Formula, Symmetry, Method, Result, experimental value
trigonal Ag2NiO3, P-3m1, r²SCAN+U, energy above hull 127 meV/atom; states at Fermi level 0.37 per eV per atom; unenhanced Sommerfeld coefficient 5.22 mJ/(mol K²); density 7.96 g/cm³, -
tetragonal Tl5Te3, I4/mcm, r²SCAN+rVV10, energy above hull 0.0 meV/atom; cohesive energy 2.75 eV/atom; states at Fermi level 0.31 per eV per atom; unenhanced Sommerfeld coefficient 5.76 mJ/(mol K²); density 9.20 g/cm³; formation energy with spin-orbit coupling -0.282 eV/atom, "density = 9.29 g/cm³ (Cr5B3 type, X-ray density, X-ray diffraction), formation enthalpy = -220 kJ/mol, or -0.28 eV/atom (experimental value quoted from earlier work)"